DFT results

r2SCAN predicts that Ca2Cu2Ga (Immm) has a bulk modulus of 55 GPa.

r²SCAN+rVV10 gives CsEuS<sub>2</sub> (P6<sub>3</sub>/mmc) a resistivity times mean free path along worst axis of 283 ×10⁻¹⁶ Ω m² and a spin polarisation of current of 100 %.

r²SCAN with HSE06 band edges predicts that a Ti-for-Al substitution in strontium dialuminate (C2/c) (site 8f at 0.17 0.09 0.79) has a zero phonon line (hole capture at charge 0) of 4.18 eV, a relaxation energy (hole capture at charge 0) of 1.55 eV, a mean phonon energy (hole capture at charge 0) of 79 meV, a lower bound on the Huang Rhys factor (hole capture at charge 0) of 19.5 and an emission peak if radiative (hole capture at charge 0) of 2.63 eV.

r2SCAN predicts that Ca<sub>3</sub>Fe<sub>3</sub>N<sub>5</sub> (P-1) has an elastic constant (C11) of 198 GPa, an elastic constant (C12) of 84.3 GPa, an elastic constant (C13) of 60.2 GPa, an elastic constant (C22) of 163 GPa, an elastic constant (C23) of 83.7 GPa and an elastic constant (C33) of 181 GPa.

In the lab, Pb5(PO4)3Cl (P63/m) shows a volume of 15.14 Å³/atom (diffraction). RPBE predicts that lead chlorophosphate (P6<sub>3</sub>/m) has a volume of 17 Å³/atom.

r2SCAN gives a (11-1)-oriented surface of ordered CuBSe<sub>0.5</sub>S<sub>1.5</sub> (C2) a surface energy of 0.3 J/m2.

r²SCAN, from the optical spectrum predicts that Al<sub>4</sub>FeMn<sub>3</sub> (P4/mmm) has a plasma energy of the free electrons of 3.66 eV.

r2SCAN predicts that Ga<sub>3</sub>La<sub>2</sub>Rh<sub>4</sub>Sn (P-4m2) has an elastic constant (C11) of 156 GPa, an elastic constant (C12) of 108 GPa, an elastic constant (C13) of 102 GPa, an elastic constant (C33) of 178 GPa, an elastic constant (C44) of 27.5 GPa and an elastic constant (C66) of 32.0 GPa.

r2SCAN gives C<sub>2</sub>PtRb<sub>2</sub> (P-3m1) a rms displacement along one axis at 0 K (Rb) of 0.057 Å, a rms displacement along one axis at 0 K (Pt) of 0.038 Å and a rms displacement along one axis at 0 K (C) of 0.064 Å.

r2SCAN gives DyHg<sub>7</sub> (I4/mmm) (remark: 4f levels left out) a calculated band gap of 0.0 eV.

revPBE+D3 gives antigorite m = 17 (H<sub>62</sub>Mg<sub>48</sub>O<sub>147</sub>Si<sub>34</sub>) an isotropic shear modulus of 38.7 GPa, an isotropic Young's modulus of 97.4 GPa, an isotropic Poisson's ratio of 0.257, an elastic constant C11 of 104 GPa, an elastic constant C12 of 17.6 GPa and an elastic constant C13 of 19.9 GPa.

In the lab, KZnF3 (Pm-3m) shows a static permittivity of 8.6 (single crystal, infrared reflectivity at room temperature). B3LYP gives cubic potassium trifluorozincate a static dielectric constant of 10.

r²SCAN+rVV10 predicts that C<sub>8</sub>H<sub>16</sub>N<sub>2</sub>O<sub>4</sub> (P2<sub>1</sub>) has an electron mass (at 2° from a) of 2.3 m_e, an electron mass (along b) of 6.6 m_e and an electron mass (at 2° from the normal to the ab plane) of 16 m_e.

In experiments on Y3Fe5O12 (Ia-3d), a = 12.356 Å (diffraction). PBEsol predicts that yttrium iron garnet (YIG) has a lattice constant a of 12.242 Å.

DD-RSH-CAM gives C5H5ClIAs (P21/m) a calculated band gap of 4.5 eV.

r²SCAN+rVV10 predicts that SrNdCoSi (P4/nmm) has a density of 4.87 g/cm³.

r²SCAN+rVV10 gives ordered RbAsSe<sub>1.5</sub>S<sub>0.5</sub> (P1) a band centre from the valence band top (filled shells, Se 4p) of -1.91 eV, an electrons per atom (filled shells, S 3p) of 4.8 and a band centre from the valence band top (filled shells, S 3p) of -1.79 eV.

r2SCAN predicts that InCrO2 (C2/m) (-0.75% biaxial strain in the (010) plane) has a density of states within about 0.4 eV of the Fermi level of 0.046 states/eV per atom, a largest spin moment on one atom of 2.825 μB, an energy relative to the unstrained cell of 1.856 meV/atom and a mean in-plane stress, positive in tension of -2.877 GPa.

r2SCAN gives brownmillerite GaO<sub>5</sub>ScSr<sub>2</sub> a strongest infrared line of 308 cm-1, a strongest infrared line's intensity of 942 km/mol, a total infrared intensity of 7178 km/mol and a highest polar longitudinal frequency of 735 cm-1.

r2SCAN predicts that Cs<sub>6</sub>Ge<sub>7</sub>Pt<sub>7</sub> (P-6) has a width of the hyperbolic range of photon energy of 0.32 eV, a chroma C* of 10, a lightness L* of 73, a redness a* of -1, a yellowness b* of 10 and a least plasma energy over polarisations of 0.33 eV.

r²SCAN+U+rVV10 predicts that vanadium(III) bromide (P-1) has a rms displacement along one axis at 0 K (V) of 0.046 Å and a rms displacement along one axis at 0 K (Br) of 0.049 Å.

HSE06 gives a La-for-Ca substitution in ilmenite-type calcium tin oxide a transition level above valence band (+1/0) of 4.74 eV and a transition level below conduction band (+1/0) of 0.05 eV.

When Cu3SbSe4 (I-42m) is measured, the formation enthalpy is -178.6 kJ/mol (298 K, EMF). HSEsol predicts that permingeatite (Cu<sub>3</sub>SbSe<sub>4</sub>) has a formation energy of -0.3 eV/atom.

r2SCAN gives P<sub>3</sub>Pd<sub>2</sub>Sr (P2<sub>1</sub>/c) an energy above hull of 22 meV/atom, a cohesive energy of 4.16 eV/atom and a density of 5.02 g/cm³.